Calculated properties

Crystal & Symmetry & Case & Method & Remark & Linear specific heat coefficient γ [mJ/(mol K²)] & experiment \\
\hline
CrTi2NbN4 & C2/m & - & PBEsol+DMFT & - & 18.496 & - \\
HfTa2TiO8 & P2/m & - & PBEsol+DMFT & doubtful: differences from other cells or methods may come from unequal k-meshes, smearings or other settings & 38.71 & - \\
CGaMnNb & P-6m2 & on the lattice of VMnGaC & PBEsol+DMFT & - & 18.864 & - \\
C2NbTa3 & Pm & - & PBEsol+DMFT & - & 3.408 & - \\
AgCoTe4 & P2/m & at 1 GPa & PBEsol+DMFT & - & 7.272 & - \\
HgTi & - & (101) surface slab, about 14 Å thick, with Pd for the outermost Hg & PBEsol+DMFT & - & 13.630 & - \\
ε-tricobalt nitride (Co3N) & - & - & PBEsol+DMFT & - & 41.88 & - \\
ZrPtNiZn & Imm2 & - & PBEsol+DMFT & - & 7.184 & - \\
NbSnZr & I4/mmm & (001) slab, 15.4 Å film & PBEsol+DMFT & - & 4.254 & - \\
O4PdTc & P2_1/c & +1.5% biaxial strain in the (001) plane & PBEsol+DMFT & - & 14.880 & - \\
Al4CoCu2Ta & P4/mmm & - & PBEsol+DMFT & - & 13.984 & - \\
Ti2TaAl3 & Cmmm & (010) surface, 5.9 Å film & PBEsol+DMFT & - & 17.520 & - \\
Nb6TaZn & Pm-3 & - & PBEsol+DMFT & - & 24.696 & - \\
Sc2Ru3Sn & C2/m & - & PBEsol+DMFT & - & 12.036 & - \\
Mo6As5P & P-62m & - & PBEsol+DMFT & - & 14.58 & - \\
Se4TeV & C2/m & atomically thin sheet, 2 layers & PBEsol+DMFT & - & 40.590 & - \\
CoGeW & P6_3mc & - & PBEsol+DMFT & - & 7.569 & - \\
Cu3MoTi4 & P4/mmm & -1.6% uniaxial strain along [100] & PBEsol+DMFT & - & 47.176 & - \\
CoNi & P4/nmm & 2 + 2 superlattice & PBEsol+DMFT & - & 35.70 & - \\
Al2FeV & I4/mmm & - & PBEsol+DMFT & - & 35.992 & - \\
AlFe3Nb2 & P4/mmm & - & PBEsol+DMFT & - & 30.654 & - \\
Ti6Co5Ni & Immm & - & PBEsol+DMFT & - & 58.54 & - \\
MoB3 & R-3m & - & PBEsol+DMFT & - & 2.876 & - \\
Mo4Nb3Ta & P4/mmm & - & PBEsol+DMFT & - & 11.520 & - \\
Ir6NbW & P-6m2 & 1 + 1 superlattice & PBEsol+DMFT & - & 8.280 & - \\
AgCu3Ni2Sn2 & R-3m & (11-20) slab, 6.4 Å film & PBEsol+DMFT & - & 12.576 & - \\
Nb2AlN & P63/mmc & - & PBEsol+DMFT & - & 2.692 & - \\
Ti2Co & I4/mmm & +2.4% uniaxial strain along [110], other dimensions held & PBEsol+DMFT & - & 9.651 & Ti2Co (Fd-3m): Sommerfeld coefficient 5.85 mJ/(mol K²) (by heat capacity, on a single crystal) \\
MoN (molybdenum mononitride) & P6_3/mmc & - & PBEsol+DMFT & - & 1.922 & - \\
AlCo3Ti2 & Cmmm & - & PBEsol+DMFT & - & 28.320 & - \\
NSc2Ti6 & P-3m1 & - & PBEsol+DMFT & - & 26.766 & - \\
SnTiZn & P6_3/mmc & - & PBEsol+DMFT & - & 16.692 & - \\